Computed values

[PBEsol+DMFT at 600 K] MnScTiO4 (C2/c, no. 15), double counting: following, kelvin: 600: magnetic-ion share of the DOS at whichever edge of that gap has the smaller share = 80 %
[HSE06@PBE] MgZnO2 (P3m1), +2% biaxial strain in the (0001) plane: calculated smallest direct gap = 3.571 eV; vs measured: MgZnO2 (alloy, P63mc): band gap 4.5 eV (film)
[DFT-PBEsol] CsRbO2 (Pmmn, no. 59), superlattice with 3/3 periodicity: calculated bandgap = 1.80 eV
[DFT-r2SCAN] NaNiH3 (Pm-3m, no. 221): density ρ = 3.70 g/cm^3, cohesive energy = 2.77 eV atom⁻¹
[DFT-r2SCAN] Cd(OH)Br (Pnma): density ρ = 4.98 g/cm^3, energy above the lowest-energy combination of other phases = -14 meV per atom, cohesive energy = 3.05 eV atom⁻¹
[DFT-r2SCAN] NaV2O4 (I4_1/amd, no. 141): net magnetization = 0.43 μ_B/atom
[DFT-HSE06] BaCdTe2 (Pnma, no. 62): calculated bandgap = 1.96 eV
[r2SCAN+rVV10] NaIO3 (Pnma, no. 62): density ρ = 4.60 g/cm^3, energy above the lowest-energy combination of other phases = -95 meV per atom, cohesive energy = 3.24 eV atom⁻¹; vs measured: density 4.4 g/cm³ (orthorhombic)
[r2SCAN+rVV10] TlZnCl3 (Cmcm, no. 63): density ρ = 5.39 g/cm^3, cohesive energy = 2.93 eV atom⁻¹
[DFT-r2SCAN] VReRhGa (F-43m): 300 K resistivity of 8-nm-wide square nanowires calculated with the r²SCAN functional = 112.9 uOhm cm
[DFT-HSE06] CsPrCdTe3 (Cmcm, no. 63) (remark: 4f levels left out): calculated minimum direct band gap = 2.22 eV
[DFT-r2SCAN] Li3Ca4C6N3(CN2) (Cm): density ρ = 2.27 g/cm^3, cohesive energy = 5.38 eV atom⁻¹
[DFT-r2SCAN] SrBiO2Cl (Cmcm): volume = 20.1 Å³ per atom
[r2SCAN+U] Rb2CoPdF6 (C2/m, no. 12): maximum atomic magnetic moment μ_max = 2.63 Bohr magnetons, net magnetization = 0.15 T
[DFT-PBE] PbHfO3 (R3c): calculated bandgap = 3.01 eV; vs measured: PbHfO3 (perovskite, Pbam): band gap 3.4 eV (optical measurement)
[G0W0 with the Bethe-Salpeter equation (from r2SCAN)] Cs3TaS4 (Cmc21): calculated optical gap E_opt from G_0W_0 plus the Bethe-Salpeter equation = 3.43 eV, lowest direct exciton energy (G0W0+BSE) = 3.45 eV, calculated E_b of the optical-gap exciton = 1.31 eV
[r2SCAN+rVV10] Tl4HfSe4 (C2/m, no. 12): heat of formation = -0.84 eV atom⁻¹
[PBE+D4] K (Im-3m, no. 229): DOS within ~0.2 eV of E_F = 0.733 states/eV per atom, average Fermi velocity = 8.374 10⁵ m/s
[DFT-PBE] cubic PbZrO3 (Pm-3m) (remark: doubtful: it includes the strain energy of another functional's geometry): energy per atom referenced to the Amm2 structure = 43.39 meV per atom
[DFT-PBEsol] HgZnS2 (P3m1, no. 156): density ρ = 6.171 g/cm^3, average nearest-neighbor distance = 2.378 Å, a-axis lattice constant = 3.948 Å, unit-cell parameter c = 6.579 Å, average distance from the Hg site to its 4 nearest neighbors = 2.515 Å
[DFT-r2SCAN] L10 PtZn: density ρ = 15.29 g/cm^3, energy above the lowest-energy combination of other phases = -79 meV per atom, cohesive energy = 4.21 eV atom⁻¹, D(E_F) = 0.21 per eV per atom
[r2SCAN+rVV10] CsHgSbSe3 (Cmcm, no. 63): density ρ = 6.19 g/cm^3, energy above the lowest-energy combination of other phases = 31 meV per atom, cohesive energy = 2.69 eV atom⁻¹
[DFT-r2SCAN] LiAsTe2 (R-3m, no. 166): net magnetization = 0.00 μ_B/atom
[DFT (LDA)] C (Fd-3m): volume = 5.5 Å³ per atom; vs measured: volume 5.67 Å³/atom (323 K, diffraction)